{"formula": "alpha-MoB2", "sg": "P6/mmm", "case": "-1% uniaxial strain along [1-100]", "experiment": "unstrained MoB2 (hexagonal, P6/mmm): band gap 0 eV (metallic, no gap)", "xc": "HISS", "calculated band gap [eV]": 0.0}
{"formula": "Y2Rh3AuHg2", "sg": "Pmmm", "xc": "a learned potential, at 300 K with vibrations, on a structure that the potential relaxed and DFT didn't", "volume at 300 K with vibrations by a learned potential [Å³ per atom]": 18.09}
{"formula": "W3Ta", "sg": "No. 166", "xc": "DFT-r2SCAN", "elastic constant (C11) [GPa]": 463, "elastic constant (C12) [GPa]": 199, "elastic constant (C13) [GPa]": 214, "elastic constant (C33) [GPa]": 438, "elastic constant (C44) [GPa]": 141, "elastic constant (C14) [GPa]": 16.9}
{"formula": "TaLiSe3", "sg": "No. 5", "xc": "r²SCAN+rVV10", "volume [Å³ per atom]": 23}
{"formula": "C3H11NO7P2Zn", "sg": "P-1", "xc": "r²SCAN+rVV10", "mean Bader charge (N) [e]": -1.08, "mean Bader charge (H) [e]": 0.29, "mean Bader charge (Zn) [e]": 1.41, "mean Bader charge (C) [e]": -0.17, "mean Bader charge (P) [e]": 3.69, "mean Bader charge (O) [e]": -1.48}
{"formula": "cubic BAs(110) covered by cubic Al(111)", "xc": "r²SCAN+rVV10", "shortest distance across [Å]": 2.24, "interface dipole [eV]": -0.94}
{"formula": "Rb2PbO3", "sg": "Pnma", "case": "Ba on Rb's site, in the growth that favours it most", "xc": "r²SCAN with HSE06 band edges", "remark": "further charges may be stable", "formation energy with Fermi level in mid gap [eV]": -0.24}
{"formula": "In2Hf", "sg": "No. 62", "xc": "DFT-r2SCAN", "interband ε2 (3 eV)": 23, "interband ε2 (5 eV)": 11}
{"formula": "Pm-3m Ni3Si(110) on I-42d CuAlTe2(110)", "xc": "r²SCAN+rVV10", "shortest distance across [Å]": 2.34, "interface dipole [eV]": -0.05}
{"formula": "Al3AgSc4", "sg": "No. 139", "xc": "DFT-r2SCAN", "plasma frequency [eV]": 3.31, "rms Fermi velocity [×10⁵ m/s]": 3.71, "resistivity times mean free path [×10⁻¹⁶ Ω m²]": 18.2, "lowest plasma frequency [eV]": 3.24, "highest plasma frequency [eV]": 3.34, "resistivity times mean free path along best axis [×10⁻¹⁶ Ω m²]": 17.8}
{"formula": "largely disordered Al3Ni gate on amorphous ZrO2, with 2 O/nm² at the interface", "xc": "DFT-r2SCAN", "remark": "a learned potential made the glass", "work function of the parted electrode [eV]": 4.312, "unrelaxed work of separation [J/m²]": 2.951}
{"formula": "MoTi2C3", "sg": "No. 62", "case": "(0 0 1) facet, 4.6 Å thick film", "xc": "HSEsol", "remark": "doubtful", "density of states within about 0.2 eV of the Fermi level [states/eV per atom]": 0.313}
{"formula": "niobium monoarsenide (NbAs)", "sg": "No. 160", "experiment": "NbAs (I41md): volume 17.39 Å³/atom (diffraction)", "xc": "DFT (LDA)", "volume [Å³ per atom]": 17}
{"formula": "GeSe3", "sg": "No. 14", "experiment": "GeSe3 (amorphous): density 4.355 g/cm³ (293 K)", "xc": "r²SCAN+rVV10", "density [g/cm³]": 4.12, "energy above competing phases [meV/atom]": 53, "cohesive energy [eV/atom]": 3.21}
{"formula": "RbCs2Ge2Br7", "sg": "No. 12", "case": "Ge self-interstitial", "xc": "r²SCAN+rVV10 with HSE06 band edges", "remark": "further charges may be stable", "zero phonon line (hole capture at charge +1) [eV]": 0.65, "relaxation energy (hole capture at charge +1) [eV]": 1.36, "mean phonon energy (hole capture at charge +1) [meV]": 8, "lower bound on the Huang Rhys factor (hole capture at charge +1)": 181.1, "classical barrier to nonradiative capture (hole capture at charge +1) [eV]": 0.09}
{"formula": "IrTlRbF6", "sg": "No. 163", "xc": "DFT-r2SCAN", "mean Bader charge (Rb) [e]": 0.93, "mean Bader charge (Tl) [e]": 0.91, "mean Bader charge (Ir) [e]": 2.14, "mean Bader charge (F) [e]": -0.66}